When V3OF11 (P-1) is calculated with r2SCAN+U+rVV10, the formation energy per atom is -2.87 eV/atom.
When Y3Mg3Rh2Ga (P-62m) is calculated with r²SCAN, the formation energy per atom is -0.57 eV/atom.
We ran PET-OMat-S (machine-learned potential) on Zr<sub>2</sub>AlSi<sub>2</sub> (#15) and found that its formation energy per atom is -0.74 eV/atom.
When Sr2MgAl2 (Immm) is calculated with r²SCAN, the formation energy per atom is -0.16 eV/atom.
When LaNiPdSbAs (#129) is calculated with r²SCAN, the formation energy per atom is -0.97 eV/atom.
We ran r2SCAN+U on Ca2CrWO6 (P21/c) and found that its formation energy per atom is -2.79 eV/atom.
When weberite-type Na<sub>2</sub>MgCrF<sub>7</sub> is calculated with r2SCAN+U, the formation energy per atom is -3.29 eV/atom.
When WGeSi (#123) is calculated with LAK, the formation energy per atom is 0.03 eV/atom.
When ordered MoS<sub>0.5</sub>Te<sub>1.5</sub> (#156) (P3m1 order with 18% unlike pairs) is calculated with rev-vdW-DF2, the formation energy per atom is -0.40 eV/atom.
We ran r²SCAN on CaAu2GaAl (P4/nmm) and found that its formation energy per atom is -0.66 eV/atom.
We ran r²SCAN on AcHf<sub>2</sub>NbN<sub>4</sub> (#166) and found that its formation energy per atom is -1.52 eV/atom.
When Mg<sub>4</sub>Ag<sub>15</sub>Al (#123) is calculated with r²SCAN, the formation energy per atom is -0.10 eV/atom.
When Cs<sub>2</sub>RbTlF<sub>4</sub> (#10) is calculated with PET-MAD-S 1.6+D3(BJ) (machine-learned potential), the formation energy per atom is -2.66 eV/atom.
We ran vdW-DF-C09 on tetragonal Ni4Ru2PtIrSi4 (I4mm, tetragonal) (remark: doubtful: it includes the strain energy of another functional's geometry) and found that its formation energy per atom is -0.51 eV/atom.
We ran SCAN on BaSi2 (P4332) (remark: doubtful: it includes the strain energy of another functional's geometry) and found that its formation energy per atom is -0.38 eV/atom. As measured, BaSi2 (Pnma) has a formation enthalpy of -36.6 kcal/mol (298 K).
We ran r²SCAN on Sr7CaIr2O12 (R32) and found that its formation energy per atom is -2.54 eV/atom.
When InSbSTe<sub>2</sub> (#8) is calculated with PBEsol, the formation energy per atom is 0.00 eV/atom.
When LiCa<sub>2</sub>NiH<sub>6</sub> (#225) is calculated with r²SCAN, the formation energy per atom is -0.50 eV/atom.
We ran r²SCAN on MoCoAl (#216) and found that its formation energy per atom is -0.10 eV/atom.
We ran HSE06 on KIrF<sub>6</sub> (#166) and found that its formation energy per atom is -2.02 eV/atom.
We ran r²SCAN on Mn<sub>2</sub>AlSi (#47) and found that its formation energy per atom is -0.29 eV/atom.
We ran LDA on ordered In<sub>0.6</sub>Al<sub>0.4</sub>As<sub>0.6</sub>Sb<sub>0.4</sub> (#160) (remark: doubtful: it includes the strain energy of another functional's geometry) and found that its formation energy per atom is -0.19 eV/atom.
When HfPt<sub>2</sub>Se<sub>5</sub>Te (#8) is calculated with LDA (remark: doubtful: it includes the strain energy of another functional's geometry), the formation energy per atom is -0.58 eV/atom.
When Sn<sub>2</sub>F<sub>3</sub>Br (#63) is calculated with r2SCAN+SOC, the formation energy per atom is -2.04 eV/atom.
When Ca<sub>5</sub>FeO<sub>6</sub> (#12) is calculated with r2SCAN+U, the formation energy per atom is -2.96 eV/atom.
When C12H8CaN2O6 (P21/c) is calculated with r2SCAN+rVV10, the formation energy per atom is -0.49 eV/atom.
We ran r²SCAN on BaMgO<sub>2</sub> (#152) and found that its formation energy per atom is -2.81 eV/atom.
When ScAu<sub>7</sub>Zn<sub>5</sub> (#44) is calculated with r²SCAN, the formation energy per atom is -0.32 eV/atom.
When CrIr (#51) is calculated with r²SCAN, the formation energy per atom is -0.25 eV/atom.
When Ta<sub>2</sub>ZrCN<sub>2</sub> (#156) is calculated with r²SCAN, the formation energy per atom is -1.16 eV/atom.
When FeCo<sub>5</sub> (#65) is calculated with r²SCAN, the formation energy per atom is -0.01 eV/atom.
When YGa<sub>2</sub> (#191) is calculated with vdW-DF2, the formation energy per atom is -0.48 eV/atom. Measurements on it find a formation enthalpy of -204.3 kJ/mol (powder, high-temperature direct synthesis calorimetry).